When Ni2Se (Cmcm) is calculated with r²SCAN+rVV10, harmonic, the ratio of the frequencies just above and just below the lowest phonon gap in r2SCAN (1 for a gapless spectrum) is 1, the zero-point energy E_ZP from r2SCAN phonons is 35.2 meV atom⁻¹ and the vibrational entropy S_vib at 298 K (r2SCAN) is 91.2 J/(mol K).
When CeYSbI2 (P3m1) is calculated with r²SCAN+rVV10, the energy above the hull (EAH) is 2 meV atom⁻¹, the cohesive energy per atom is 4.39 eV atom⁻¹, the density of states at the Fermi level is 0.46 per eV per atom, the Sommerfeld constant without mass enhancement is 5.45 mJ/(mol K²), the crystallographic density D_x is 5.52 g/cm³ and the DFT+SOC formation energy is -1.502 eV atom⁻¹.
When Mg2STe (R3m) is calculated with DFT-PBEsol, the lowest zone-center optical phonon frequency (negative if imaginary) is 57.29 cm-1, the average linear CTE at room temperature is 5.919 ppm/°C, the Grüneisen parameter at room temperature is 0.567, the C_p(300 K) is 91.72 J/(mol K) and the absolute entropy at 298.15 K is 129.20 J/(mol K).
We ran PBEsol+DMFT on Ti2InN (R-3m) (cell parameters taken from Hf2InN) and found that its electronic specific heat coefficient C_el/T is 9.260 mJ/(mol K²).
We ran PBEsol+DMFT on LaPdNi4 (Cmmm) and found that its electronic specific heat coefficient C_el/T is 44.226 mJ/(mol K²).
When V (Pm-3n) is calculated with PBEsol+DMFT, the electronic specific heat coefficient C_el/T is 2.977 mJ/(mol K²). Experiment gives V (Im-3m) a Sommerfeld coefficient of 9.82 mJ/(mol K²).
When Ba3Sr2Au4Zn2 (P-3m1) is calculated with r²SCAN+rVV10, the energy above the hull (EAH) is 61 meV atom⁻¹, the cohesive energy per atom is 3.22 eV atom⁻¹, the density of states at the Fermi level is 0.67 per eV per atom, the Sommerfeld constant without mass enhancement is 17.3 mJ/(mol K²), the crystallographic density D_x is 6.98 g/cm³ and the DFT+SOC formation energy is -0.569 eV atom⁻¹.
When La4Pd5Au2 (P2/m) is calculated with DFT (r2SCAN), the energy above the hull (EAH) is 6 meV atom⁻¹, the cohesive energy per atom is 4.80 eV atom⁻¹, the density of states at the Fermi level is 0.39 per eV per atom, the Sommerfeld constant without mass enhancement is 10.2 mJ/(mol K²), the crystallographic density D_x is 9.60 g/cm³ and the DFT+SOC formation energy is -0.886 eV atom⁻¹.
When CaPd2As2 (I4/mmm) is calculated with DFT (r2SCAN), the C_V at 50 K is 52.0 J/(mol K), the C_V at 100 K is 92.5 J/(mol K), the C_V at 200 K is 115.0 J/(mol K), the C_V at 298 K is 120.0 J/(mol K), the C_V at 600 K is 123.5 J/(mol K) and the C_V at 1000 K is 124.5 J/(mol K). When it is measured, the heat capacity is 123 J/(mol K) (300 K, relaxation calorimetry).
When Co2Pt2Ni5 (C2/m) is calculated with PBEsol+DMFT, the electronic specific heat coefficient C_el/T is 176.49 mJ/(mol K²).
We ran r²SCAN+rVV10 on Cr3MoSe8 (Pm) and found that its C_V at 50 K is 68 J/(mol K), its C_V at 100 K is 169 J/(mol K), its C_V at 200 K is 252 J/(mol K), its C_V at 298 K is 276 J/(mol K), its C_V at 600 K is 293 J/(mol K) and its C_V at 1000 K is 298 J/(mol K).
When amorphous B52H23N15Si10 at 2.345 g/cm³ is calculated with r²SCAN+rVV10 (remark: a learned potential made the glass), the phonon entropy at room temperature is 0.835 k_B per atom and the ZPE is 157 meV atom⁻¹.
When Sr2Ni15Cu2 (R-3m) is calculated with PBEsol+DMFT at 600 K with a fixed double counting, the smaller of the magnetic-ion shares of the valence and conduction band edge states in DMFT, taken as 0 when no gap exists or a wide band sets it is 0.00 % and the electronic heat capacity coefficient by DMFT is 167 mJ/(mol K²).
We ran DFT (r2SCAN) on SrCuGa (P-62m) and found that its energy above the hull (EAH) is 147 meV atom⁻¹, its cohesive energy per atom is 3.05 eV atom⁻¹, its density of states at the Fermi level is 0.50 per eV per atom, its Sommerfeld constant without mass enhancement is 3.54 mJ/(mol K²) and its crystallographic density D_x is 5.57 g/cm³.
When SrSb2O4 (C2/m) is calculated with r²SCAN+rVV10, the lattice vibrational entropy at 50 K is 20.3 J/(mol K), the lattice vibrational entropy at 100 K is 58.1 J/(mol K), the lattice vibrational entropy at 200 K is 126.0 J/(mol K), the lattice vibrational entropy at 298 K is 179.2 J/(mol K), the lattice vibrational entropy at 600 K is 287.7 J/(mol K) and the lattice vibrational entropy at 1000 K is 373.8 J/(mol K).
We ran r²SCAN+rVV10 on Hg2Cl5 (C2/c) and found that its energy above the hull (EAH) is 69 meV atom⁻¹, its cohesive energy per atom is 1.83 eV atom⁻¹, its density of states at the Fermi level is 0.11 per eV per atom, its Sommerfeld constant without mass enhancement is 1.82 mJ/(mol K²), its crystallographic density D_x is 4.86 g/cm³ and its DFT+SOC formation energy is -0.683 eV atom⁻¹.